Crystal; Space group; Case; lab value; Method; Remark; Result
Ca4PtAg3; P4/mmm; -; -; r²SCAN; -; "width of hyperbolic range 0.00 eV; mean interband ε2 from 800 to 2500 nm 11"
Al₂SnB₂O₆F₂; I4₁/amd, no. 141; at T = 600 K; -; r²SCAN; -; "cubic forces at classical thermal displacements percent of harmonic 17; four phonon percent of heat carrying phonons scattering 12; tunnelling percent of conductivity 32"
CrN(100) (Fm3̄m) grown on CuInTe₂(103) (I4̄2d); -; -; -; r²SCAN+rVV10 with HSE06 band edges; -; "valence offset (film less substrate) -0.72 eV; conduction offset (film less substrate) 0.07 eV"
SmIr₂B₂ (samarium iridium boride); Fddd, no. 70; -; -; r²SCAN; -; "elastic constant (C44) 42.5 GPa; elastic constant (C55) 104 GPa; elastic constant (C66) 68.1 GPa"
Rb₂MnPdBr₆ (rubidium manganese palladium bromide); Fm3̄m, no. 225; -; -; r²SCAN+U+rVV10; -; "mean Bader basin volume (Rb) 28.7 Å³; mean Bader basin volume (Mn) 11.5 Å³; mean Bader basin volume (Pd) 16.6 Å³; mean Bader basin volume (Br) 34.5 Å³"
La₂CuSn₃ intermetallic; Cm, no. 8; -; -; r²SCAN; -; "electrons per atom (filled shells, Sn 5s) 1.4; band centre from the Fermi level (filled shells, Sn 5s) -7.45 eV; electrons per atom (filled shells, Sn 5p) 2.7; band centre from the Fermi level (filled shells, Sn 5p) -2.50 eV"
KMo₃Se₃ (potassium molybdenum selenide); P6₃/m, no. 176; -; -; r²SCAN; -; states at the Fermi level 0.010 per eV per atom
Hg2PI; Pnma; -; -; HSE06+D3; -; volume 31.0 Å³ per atom
Ca₂CN₂F₂; P3̄m1, no. 164; at T = 600 K; -; r²SCAN; -; "median free path (heat carriers) 4.6 nm; median speed (heat carriers) 3.4 km/s; median lifetime (heat carriers) 1.3 ps"
Ba₈IrAu₂ intermetallic; C2/m, no. 12; -; -; r²SCAN+rVV10; -; "shear modulus 5.5 GPa; Young's modulus 14.4 GPa; Poisson ratio 0.31; density 5.13 g/cm³; hydrostatic bulk modulus 12.1 GPa; universal anisotropy index 0.82"
CaMgGe (calcium magnesium germanide); Pnma, no. 62; n-type carriers; -; r²SCAN + SOC; The undoped crystal's own electrons and holes change the coefficient by 10 μV/K or more up to 10¹⁸ per cm³ at 300 K, up to 10¹⁹ at 600 K and up to 10²⁰ at 900 K, and the second set's often at heavier doping and lower temperature too. Those values hang on the gap, and on giving electrons and holes the same relaxation time. r2SCAN usually makes a gap too narrow. HSE06 gives these bands a gap of 0.27 eV; highest power factor over relaxation time (with a coefficient of at least 100 microvolt per K, 300 K) 13 ×10¹⁰ W/(m K² s)
MgNi₂O₄ (magnesium nickel oxide); Pmma, no. 51; -; -; r²SCAN+U; -; "shear modulus 92 GPa; Young's modulus 230 GPa"
Cu₂U₃Se₇ (copper uranium selenide); P6₃, no. 173; -; -; r²SCAN; -; site moments (U) 2.04 μB
ordered SrAg₂In₀.₅Ga₁.₅; P4̄m2, no. 115; -; -; r²SCAN; -; "states at the Fermi level per eV per atom of its element (Sr 4d) 0.54; states at the Fermi level per eV per atom of its element (Ag 4d) 0.068; states at the Fermi level per eV per atom of its element (In 5s) 0.059; states at the Fermi level per eV per atom of its element (In 5p) 0.48; states at the Fermi level per eV per atom of its element (Ga 4s) 0.043; states at the Fermi level per eV per atom of its element (Ga 4p) 0.67"
ordered TaMo₀.₅W₀.₅S₄; P1, no. 1; -; -; HSE06+D3(BJ); doubtful: the cells may differ in a second way, such as a distortion that only some of them made, so their differences needn't come from the stated change; calculated band gap 0.31 eV
Pd₈Au₂Se (palladium gold selenide); Imm2, no. 44; -; -; r²SCAN; -; resistivity times mean free path along worst axis 24.5 ×10⁻¹⁶ Ω m²
TbCu4In; F-43m; -; -; GGA-PBEsol; -; lattice constant a 7.134 Å
Ag5SbTe6; C2/m; -; -; r²SCAN+rVV10; -; "plasma frequency 4.11 eV; rms Fermi velocity 5.88 ×10⁵ m/s; resistivity times mean free path 18.1 ×10⁻¹⁶ Ω m²; lowest plasma frequency 3.89 eV; highest plasma frequency 4.36 eV; resistivity times mean free path along best axis 16.4 ×10⁻¹⁶ Ω m²"
Cs₂MoS₄ (cesium molybdenum sulfide); Pnma, no. 62; -; volume = 33.24 Å³/atom (diffraction); r²SCAN+rVV10; -; volume 32.7 Å³ per atom
EuSi₇N₁₀; Pc, no. 7; -; -; r²SCAN; -; formation energy -1.30 eV per atom
wurtzstannite CdCu₂GeS₄; -; substitutional Al impurity at the Ge site, growth conditions giving the lowest defect formation energy; -; r²SCAN with HSE06 band edges; -; formation energy with Fermi level in mid gap 0.28 eV
Gd₂HfN₃ (gadolinium hafnium nitride); P3̄m1, no. 164; -; -; r²SCAN; -; "field gradient Vzz (Gd) -6.64 ×10²¹ V/m²; field gradient's asymmetry (Gd) 0.00; quadrupole coupling size (Gd) 204 MHz; highest NQR line (Gd) 102 MHz; field gradient Vzz (Hf) 6.69 ×10²¹ V/m²; field gradient's asymmetry (Hf) 0.00"
GaNaGe₂O₆ pyroxene; -; holes; -; r²SCAN + SOC; -; "highest power factor over relaxation time (300 K) 10 ×10¹⁰ W/(m K² s); highest power factor over relaxation time (600 K) 18 ×10¹⁰ W/(m K² s); highest power factor over relaxation time (900 K) 19 ×10¹⁰ W/(m K² s)"
C₁₂H₁₂CdN₄O₅S; P1̄, no. 2; -; -; r²SCAN+rVV10; -; "mean Bader charge (Cd) 1.35 e; mean Bader charge (C) 0.56 e; mean Bader charge (O) -1.27 e; mean Bader charge (N) -1.34 e; mean Bader charge (H) 0.27 e; mean Bader charge (S) 0.30 e"
CaRuO₃ (calcium ruthenium oxide); R3̄, no. 148; -; CaRuO3 (Pnma): volume = 11.29 Å³/atom (diffraction); r²SCAN; -; volume 12.5 Å³ per atom
La4YS4; I4/m; -; -; r²SCAN+rVV10; -; "elastic constant (C11) 143 GPa; elastic constant (C12) 42.5 GPa; elastic constant (C13) 29.8 GPa; elastic constant (C33) 174 GPa; elastic constant (C44) 24.2 GPa; elastic constant (C66) 41.9 GPa"
Ca₂GaRuO₆ (calcium gallium ruthenium oxide); P2₁/c, no. 14; -; -; r²SCAN; -; "hole mass (at 7° from the normal to the ab plane) 1.9 m_e; hole mass (along b) 2.4 m_e; hole mass (at 7° from a) 2.9 m_e"
CuMg2WO6; P21/c; -; -; r²SCAN; -; volume 10.6 Å³ per atom
Ca2CuO3; Immm; -; band gap = 1.7 eV (electron spectroscopy); HSEsol; -; calculated band gap 0.00 eV
LiAm₂RuO₆ (lithium americium ruthenium oxide); P2₁/c, no. 14; -; -; r²SCAN; -; "field gradient Vzz (Li) -0.138 ×10²¹ V/m²; field gradient's asymmetry (Li) 0.48; quadrupole coupling size (Li) 0.134 MHz; highest NQR line (Li) 0.069 MHz; field gradient Vzz (Ru) -2.01 ×10²¹ V/m²; field gradient's asymmetry (Ru) 0.96"
testibiopalladite (PdSbTe); -; -; -; r²SCAN; -; "vibrational free energy (50 K) 21 meV/atom; vibrational free energy (100 K) 16 meV/atom; vibrational free energy (200 K) -9 meV/atom; vibrational free energy (298 K) -46 meV/atom; vibrational free energy (600 K) -203 meV/atom; vibrational free energy (1000 K) -472 meV/atom"
RbLi₂H₃ (rubidium lithium hydride); I4/mmm, no. 139; -; -; r²SCAN; -; "energy above hull 29 meV/atom; cohesive energy 2.19 eV/atom; density 2.14 g/cm³"